DFT results

orthorhombic Zr7TiC2N2 in Imm2
functional: PET-MAD-S 1.6 (machine-learned potential)
maximum phonon frequency at Γ (simulation cell): 600.2 cm⁻¹
mixing enthalpy with respect to Cmmm Zr4CN and Cmmm Ti4CN: 26.06 meV atom⁻¹

tetragonal ZrNbAl in I4/mmm
functional: PET-MAD-S 1.6 (machine-learned potential)
maximum phonon frequency at Γ (simulation cell): 313.0 cm⁻¹

cubic FrCsKLaI6 in F-43m
functional: r2SCAN meta-GGA
maximum phonon frequency at Γ (simulation cell): 147.0 cm⁻¹

CuCl3 in C2/m, -3.6% uniaxial strain along [001], other dimensions held
functional: MACE-MPA-0+D3(BJ) (machine-learned potential)
maximum phonon frequency at Γ (simulation cell): 270.2 cm⁻¹
total energy per atom referenced to zero strain: 1.520 meV atom⁻¹
σ_uniaxial (tensile > 0): -0.603 GPa

monoclinic AgPbBr2Cl in Pm
functional: HSE06 hybrid DFT
maximum phonon frequency at Γ (simulation cell): 169.9 cm⁻¹
mixing enthalpy with respect to Pm AgPbBr3 and Pm AgPbCl3: 1.895 meV atom⁻¹

orthorhombic Sb2OSe2 in Cmc21
functional: SevenNet-l3i5 (machine-learned potential)
maximum phonon frequency at Γ (simulation cell): 558.8 cm⁻¹

B2 AlRu in Pm-3m
functional: GGA-PBEsol
maximum phonon frequency at Γ (simulation cell): 344.9 cm⁻¹
Poisson's ratio (Hill): 0.276
longitudinal sound velocity vl (polycrystalline): 6.816 km/s
speed of sound (shear waves, polycrystal): 3.790 km/s
Debye characteristic temperature from elastic data: 532.1 K
lab value: Poisson's ratio = 0.28 (polycrystal, experimental column of Table 8)

triclinic Na2PtIBr5 in P1
functional: r2SCAN+D3(BJ)
maximum phonon frequency at Γ (simulation cell): 226.2 cm⁻¹
mixing enthalpy with respect to R-3 Na2PtI6 and R-3 Na2PtBr6: 2.096 meV atom⁻¹